* Cr2CoIr in Pmm2: DFT-r2SCAN ΔE$_{hull}$ 139 meV/atom, cohesive energy E$_{c}$ 4.69 eV per atom, density of states at the Fermi level 0.67 per eV per atom, γ$_{bare}$ 6.36 mJ/(mol K²), ρ$_{calc}$ 11.48 g/cm^3, formation enthalpy with spin-orbit coupling 0.012 eV per atom
* MgMoRh2 in P4/mmm: DFT-r2SCAN ΔE$_{hull}$ 34 meV/atom, cohesive energy E$_{c}$ 4.88 eV per atom, density of states at the Fermi level 0.62 per eV per atom, γ$_{bare}$ 5.88 mJ/(mol K²), ρ$_{calc}$ 9.22 g/cm^3
* PdPtSe$_{4}$ in P2/m: r2SCAN+rVV10 ΔE$_{hull}$ 4 meV/atom, cohesive energy E$_{c}$ 3.94 eV per atom, density of states at the Fermi level 0.31 per eV per atom, γ$_{bare}$ 4.38 mJ/(mol K²), ρ$_{calc}$ 8.41 g/cm^3, formation enthalpy with spin-orbit coupling -0.375 eV per atom
* La$_{2}$Pd$_{4}$Zn$_{5}$ in Fmmm: DFT-r2SCAN ΔE$_{hull}$ 13 meV/atom, cohesive energy E$_{c}$ 3.53 eV per atom, density of states at the Fermi level 0.43 per eV per atom, γ$_{bare}$ 11.0 mJ/(mol K²), ρ$_{calc}$ 8.22 g/cm^3
* SrRh$_{4}$Sn$_{2}$ in P4$_{2}$/mnm: DFT-r2SCAN ΔE$_{hull}$ 53 meV/atom, cohesive energy E$_{c}$ 4.76 eV per atom, density of states at the Fermi level 0.45 per eV per atom, γ$_{bare}$ 7.42 mJ/(mol K²), ρ$_{calc}$ 9.14 g/cm^3, formation enthalpy with spin-orbit coupling -0.461 eV per atom
* SrCoIrAs$_{2}$ in I-4m2: DFT-r2SCAN ΔE$_{hull}$ 50 meV/atom, cohesive energy E$_{c}$ 4.52 eV per atom, density of states at the Fermi level 0.43 per eV per atom, γ$_{bare}$ 5.10 mJ/(mol K²), ρ$_{calc}$ 8.32 g/cm^3, formation enthalpy with spin-orbit coupling -0.640 eV per atom
* Hf$_{2}$MoIn in P4/mmm: DFT-r2SCAN ΔE$_{hull}$ 0.0 meV/atom, cohesive energy E$_{c}$ 5.46 eV per atom, density of states at the Fermi level 0.51 per eV per atom, γ$_{bare}$ 4.80 mJ/(mol K²), ρ$_{calc}$ 11.81 g/cm^3, formation enthalpy with spin-orbit coupling -0.277 eV per atom
* TaFeZn in R-3m: DFT-r2SCAN ΔE$_{hull}$ 17 meV/atom, cohesive energy E$_{c}$ 4.80 eV per atom, density of states at the Fermi level 0.48 per eV per atom, γ$_{bare}$ 3.39 mJ/(mol K²), ρ$_{calc}$ 12.04 g/cm^3, formation enthalpy with spin-orbit coupling -0.107 eV per atom
* ScZrFe$_{4}$ in F-43m: DFT-r2SCAN ΔE$_{hull}$ 0.0 meV/atom, cohesive energy E$_{c}$ 4.94 eV per atom, density of states at the Fermi level 0.34 per eV per atom, γ$_{bare}$ 4.86 mJ/(mol K²), ρ$_{calc}$ 6.76 g/cm^3
* LaFe$_{2}$Ge$_{2}$ in I4/mmm: DFT-r2SCAN ΔE$_{hull}$ 43 meV/atom, cohesive energy E$_{c}$ 4.64 eV per atom, density of states at the Fermi level 0.55 per eV per atom, γ$_{bare}$ 6.50 mJ/(mol K²), ρ$_{calc}$ 7.18 g/cm^3 [observed: Sommerfeld coefficient 36 mJ/(mol K²) (from the heat capacity)]
* ScAu8Ga2 in P-1: DFT-r2SCAN ΔE$_{hull}$ 58 meV/atom, cohesive energy E$_{c}$ 3.66 eV per atom, density of states at the Fermi level 0.29 per eV per atom, γ$_{bare}$ 7.5 mJ/(mol K²), ρ$_{calc}$ 15.27 g/cm^3, formation enthalpy with spin-orbit coupling -0.301 eV per atom
* Ti$_{3}$Ga$_{3}$Al$_{2}$ in Pmmm: DFT-r2SCAN ΔE$_{hull}$ 27 meV/atom, cohesive energy E$_{c}$ 4.19 eV per atom, density of states at the Fermi level 0.49 per eV per atom, γ$_{bare}$ 9.12 mJ/(mol K²), ρ$_{calc}$ 5.42 g/cm^3
* Zr$_{6}$FePt$_{2}$ in Amm2: DFT-r2SCAN ΔE$_{hull}$ 83 meV/atom, cohesive energy E$_{c}$ 6.08 eV per atom, density of states at the Fermi level 0.86 per eV per atom, γ$_{bare}$ 18.18 mJ/(mol K²), ρ$_{calc}$ 9.33 g/cm^3, formation enthalpy with spin-orbit coupling -0.508 eV per atom
* BaSrPd$_{4}$In$_{2}$ in P-6m2: DFT-r2SCAN ΔE$_{hull}$ 16 meV/atom, cohesive energy E$_{c}$ 3.82 eV per atom, density of states at the Fermi level 0.49 per eV per atom, γ$_{bare}$ 9.12 mJ/(mol K²), ρ$_{calc}$ 7.33 g/cm^3
* MnPt$_{12}$Cu$_{3}$ in P4/mmm: DFT-r2SCAN ΔE$_{hull}$ 4 meV/atom, cohesive energy E$_{c}$ 5.42 eV per atom, density of states at the Fermi level 0.78 per eV per atom, γ$_{bare}$ 29.4 mJ/(mol K²), ρ$_{calc}$ 18.44 g/cm^3, formation enthalpy with spin-orbit coupling -0.213 eV per atom
* Ag$_{4}$Au$_{4}$In in I4/mmm: DFT-r2SCAN ΔE$_{hull}$ 28 meV/atom, cohesive energy E$_{c}$ 3.15 eV per atom, density of states at the Fermi level 0.25 per eV per atom, γ$_{bare}$ 5.40 mJ/(mol K²), ρ$_{calc}$ 13.82 g/cm^3, formation enthalpy with spin-orbit coupling -0.090 eV per atom